Simulation summary

As measured, unstrained NbIr (P4/mmm) has a volume of 15.65 Å³/atom (diffraction).
Q: What does HSE06 give for NbIr [P4/mmm] (-1% uniaxial strain along [100])?
A: The average volume per atom is 15.5 Å^3/atom.

Experimentally, Fe3Ge (P63/mmc) has a volume of 12.21 Å³/atom (diffraction).
Q: What does HSE06 give for L12 Fe3Ge (remark: doubtful)?
A: The average volume per atom is 12.8 Å^3/atom.

Task: estimate the r2SCAN+U result for MnP4O12 [C2/c, monoclinic].
Answer: average volume per atom 11.8 Å^3/atom

Q: What does r2SCAN+U give for CrNbMo2O10 [Pmn21, orthorhombic]?
A: The average volume per atom is 17.0 Å^3/atom.

Task: estimate the MS1 result for HfTiMoNi [F-43m, cubic].
Answer: average volume per atom 15.6 Å^3/atom

Q: What does PBEsol give for Cu2Sc3AlO8 [R-3m, rhombohedral]?
A: The average volume per atom is 11.2 Å^3/atom.

Q: What does r2SCAN give for CuAu2TaTeSe3 [Cm]?
A: The average volume per atom is 26.9 Å^3/atom.

Q: What does r2SCAN+rVV10 give for In3Se [R-3m]?
A: The average volume per atom is 26.1 Å^3/atom.

Task: estimate the PET-OMAD-S (machine-learned potential) result for RhCu [P4/nmm, tetragonal].
Answer: average volume per atom 12.6 Å^3/atom

Task: estimate the r2SCAN+rVV10 result for NaYIn2Br6 [R3, rhombohedral].
Answer: average volume per atom 33.2 Å^3/atom

Task: estimate the r2SCAN+U result for YCoMnO5 [P-1, triclinic].
Answer: average volume per atom 11.6 Å^3/atom

Experimentally, Sn2OF2 (C2/m) has a volume of 18.87 Å³/atom (diffraction).
Q: What does r2SCAN+rVV10 give for Sn2OF2 [C2/m, monoclinic]?
A: The average volume per atom is 18.0 Å^3/atom.

Q: What does LDA give for C2H6Zn [P21/c, monoclinic] (at 8 GPa)?
A: The average volume per atom is 6.5 Å^3/atom.

Q: What does r2SCAN give for Gd4PdCd [F-43m, cubic]?
A: The average volume per atom is 27.6 Å^3/atom.

Task: estimate the SCAN result for FeZn [Pm-3m].
Answer: average volume per atom 12.6 Å^3/atom

Q: What does GFN1-xTB (tight binding) give for anti-CdI2-type Ti2O [P-3m1, trigonal]?
A: The average volume per atom is 12.5 Å^3/atom.